Simulation summary

1. C7H7CuINO2 (P21/c): r2SCAN+rVV10 shifted to the HSE06 gap refractive index at 589 nm for light polarized at 21° to a 1.88, index of refraction at 589 nm for light polarized 19° from the c-axis 2.05, n (E ∥ b, λ = 589 nm) 2.11
2. CdGeAsP (I212121), (001) surface, ending in half a plane of As over CdGe: r2SCAN mean tensile surface stress (τ11 + τ22)/2 1.3 N/m
3. calcite-type VBO3 (R-3c), at 600 K: r2SCAN+U κL along a in a single 100 nm grain 12 W/mK, lattice thermal conductivity κL of an individual 100 nm crystallite along the b axis 12 W/mK, c-axis κph within one 100 nm crystallite 10 W/mK
4. monoclinic hafnium dioxide, defect pair of an Y-on-Hf substitution and an Y-on-Hf substitution: HSE06 (remark: the host may rearrange around Y_Hf–Y_Hf(+1); the host may rearrange around Y_Hf(+1)) pair binding energy (Fermi level at the host's own trapped hole's level, isolated defects minus complex) 0.29 eV
5. SrPtZn (Pnma): r2SCAN interband part of Im ε(ω) at a photon energy of 0.5 eV 24, interband part of Im ε(ω) at a photon energy of 0.75 eV 35, interband part of Im ε(ω) at a photon energy of 1 eV 26, interband part of Im ε(ω) at a photon energy of 1.25 eV 20, interband part of Im ε(ω) at a photon energy of 1.5 eV 17, interband part of Im ε(ω) at a photon energy of 2 eV 19
6. BeAlSiO4(OH) (P21/c): r2SCAN theoretical lowest direct bandgap 6.49 eV
7. C14H26Cu2N4O10 (P-1): r2SCAN+rVV10 effective hole mass mh parallel to [110] 1.3 m_e
8. rhombohedral Zn2In2S5 (#160): r2SCAN+rVV10 me* (∥ ab) 0.20 m_e, me* along c 0.18 m_e
9. Mn4InAl (Cmmm): PET-OMat-S (machine-learned potential) Hill-averaged shear modulus GH 87.34 GPa, Hill-averaged Young's modulus 218.5 GPa, Poisson's ratio (Hill) 0.251, longitudinal acoustic velocity (polycrystalline average) 5.865 km/s, vt (polycrystal) 3.383 km/s, Debye temperature ΘD from the average sound velocity 474.2 K
10. orthorhombic UPd2Ga (#62): r2SCAN density of states at the Fermi level 0.56 per eV per atom
11. rhombohedral ZrHSeCl (#160): r2SCAN+rVV10 NN Zr–H separation 2.05 Å, NN H–Cl separation 2.67 Å, NN Zr–Se separation 2.69 Å
12. LaMg2SnSi (I4mm): r2SCAN NN Sn–Si separation 2.66 Å, NN Mg–Si separation 2.73 Å, NN La–Si separation 3.41 Å
13. trigonal Pb5Ge6C (#156), constrained to the Sn5Ge6C lattice: r2SCAN average distance from each atom to its closest neighbor 2.456 Å, average Pb-site bond length (4 nearest neighbors) 2.743 Å
14. hexagonal Cr2AlC(10-10) on a tetragonal ScPO4(100) substrate: r2SCAN+rVV10 shortest interfacial contact distance 2.06 Å, interface dipole potential 0.20 eV
15. trigonal Rh2Al3 (#164): MACE-MPA-0 (machine-learned potential) formation energy per atom -0.85 eV atom⁻¹
16. orthorhombic Mg2Al (#63): r2SCAN zz component of the Al electric-field-gradient tensor in its principal axis system -0.43 ×10²¹ V/m², quadrupole asymmetry parameter for aluminum 0.42, Al quadrupolar coupling magnitude 1.53 MHz, maximum aluminum nuclear quadrupole resonance (NQR) frequency 0.444 MHz
17. tetragonal Pd2Pt2Al (#139), +1% strain applied along the [100] axis: PBEsol+DMFT largest persistent d-electron local moment in the paramagnet 0.018 μ_B, maximum instantaneous local moment of a d shell 0.693 μ_B, quasiparticle mass renormalisation 1.006
18. cubic Pd3Bi2S2 (#199), Sn-on-Bi substitution, substituted fraction x = 1/8: BEEF-vdW mean density of states in a window of roughly ±0.4 eV centred on EF 0.288 states/eV per atom
19. hexagonal Pt2Sn3 (#194), T = 300 K: r2SCAN median mean free path of heat-carrying phonons 13 nm, median group velocity of heat-carrying phonons 1.6 km/s, median τ of heat-carrying phonons 5.9 ps
20. orthorhombic Au2GaBi (#59): r2SCAN zz component of the Ga electric-field-gradient tensor in its principal axis system -2.50 ×10²¹ V/m², quadrupole asymmetry parameter for gallium 0.80, Ga quadrupolar coupling magnitude 10.3 MHz, maximum gallium nuclear quadrupole resonance (NQR) frequency 5.70 MHz, zz component of the Bi electric-field-gradient tensor in its principal axis system -13.2 ×10²¹ V/m²
21. monoclinic Y3AuGe3 (#12): r2SCAN density of states at the Fermi level 0.30 per eV per atom
22. trigonal NaTlSbBr6 (#149): r2SCAN+rVV10 formation energy per atom -0.88 eV atom⁻¹
23. tetragonal AgSn2 (#139): r2SCAN zz component of the Ag electric-field-gradient tensor in its principal axis system 0.34 ×10²¹ V/m², quadrupole asymmetry parameter for silver 0.00, zz component of the Sn electric-field-gradient tensor in its principal axis system 1.66 ×10²¹ V/m², quadrupole asymmetry parameter for tin 0.00
24. NbO2 (P21/c): r2SCAN elastic shear modulus 82.0 GPa, modulus of elasticity in tension 212 GPa, Poisson's ratio ν 0.29, ρ 5.72 g/cm^3, incompressibility K 166 GPa, universal elastic anisotropy index 0.65 [measured: NbO2 (I41/a): density 5.9 g/cm³ (single crystal, 293 K); NbO2 (tetragonal, I41/a): shear modulus 97.7 GPa (298 K, Hill average from single-crystal constants, ultrasonic pulse), Poisson's ratio 0.318 (298 K, Hill average from single-crystal constants, ultrasonic pulse), bulk modulus 234.19 GPa (296 K, isothermal, Hill average from single-crystal constants, ultrasonic pulse)]
25. trigonal CaHg(SO4)2 (#164): HSE06 theoretical lowest direct bandgap 4.36 eV, theoretical Eg^SOC 4.15 eV, theoretical minimum direct band gap with spin-orbit coupling 4.37 eV
26. tetragonal NiPtIn4 (#123): r2SCAN density of states at the Fermi level with spin-orbit coupling 0.40 per eV per atom
27. triclinic LiGaMo2O8 (#2): r2SCAN+rVV10 CB to CB+1 separation ΔE at the CBM k-point 0.39 eV, smallest energy separation to the next band among states near the valence band maximum 0.02 eV, effective hole mass mh* along the direction of smallest mass 7.45 m_e, mh* along the heaviest direction 20.35 m_e, energy separation between the VBM and the opposite-spin valence band edge 0.00 eV, separation ΔE between the top valence band and the next lower band at the hole band edge 0.15 eV
28. monoclinic CsIn5S8 (#12): r2SCAN's bands fitted to HSE06's (with spin-orbit coupling) HSE06+SOC band gap of the bands used 2.37 eV
29. trigonal BaCu2GeS4 (#152): revTPSS V/N 21.6 Å^3/atom [measured: BaCu2GeS4 (P31): volume 21.65 Å³/atom (diffraction)]
30. orthorhombic BaMn2Ti2O7 (#44): r2SCAN+U average Bader volume per Ba atom 23.2 Å3, average Bader volume per Mn atom 10.8 Å3, average Bader volume per Ti atom 7.5 Å3, average Bader volume per O atom 14.4 Å3
31. trigonal In7GaSe5S3 (#156): rVV10 bulk elastic modulus 29 GPa
32. monoclinic La2SiO4(CN2) (#14), T = 300 K: r2SCAN lattice thermal conductivity κL in the a direction 1.4 W/mK, κ_lat (b axis) 1.4 W/mK, lattice part of the thermal conductivity along c 1.3 W/mK